rhombohedral RaGeF6 (space group R-3) was studied in r²SCAN, where its main component Vzz of the EFG tensor at Ra equals 5.45 ×10²¹ V/m², its radium electric field gradient (EFG) asymmetry parameter equals 0.00, its main component Vzz of the EFG tensor at Ge equals -1.01 ×10²¹ V/m², its germanium electric field gradient (EFG) asymmetry parameter equals 0.00, its Ge quadrupolar coupling magnitude equals 4.80 MHz and its frequency of the uppermost Ge NQR line equals 0.801 MHz.
Within r²SCAN, Sc5In2Bi (space group I4/mcm) is found to have a number of electrons outside the atoms per formula unit of 0.32.
Within PET-OMat-S (machine-learned potential), B20 manganese monosilicide ((001)-plane biaxial strain: +0.75%) is found to have an atomic volume of 11.7 Å3/atom. In experiments on unstrained MnSi (P213), the volume is 11.82 Å³/atom (diffraction).
Within r²SCAN, cubic manganese aluminum nitride (Mn3AlN) (space group Pm-3m) is found to have a shear modulus μ of 86 GPa and a tensile modulus of 212 GPa.